Calculated properties

compound; space group; theory; average linear thermal expansion coefficient at 300 K [ppm/K]; average Grüneisen parameter at 300 K; constant-pressure heat capacity at 300 K [J/(mol K)]; third-law entropy at 298.15 K [J/(mol K)]; observed
SrHCl; P4/nmm; PET-OMAD-S (machine-learned potential); 21.55; 1.666; 56.79; 78.15; -
BN; F-43m; PET-OMAD-S (machine-learned potential); 1.809; 0.818; 17.066; 7.286; "linear thermal expansion coefficient = 1.2 10⁻⁶/K (zinc blende, 300 K), heat capacity = 15.79 J/(mol K) (c-BN, cubic, 298.15 K, adiabatic calorimetry); BN (P63/mmc): standard entropy = 15 J/(mol K) (298.15 K, evaluated compilation)"
ordered Rb0.75K0.25Cl; Pm-3m; PET-OMAD-S (machine-learned potential); 39.16; 1.643; 51.80; 93.74; -
Li3Ag; Pm-3m; PET-OMAD-S (machine-learned potential); 38.65; 1.280; 92.84; 117.44; -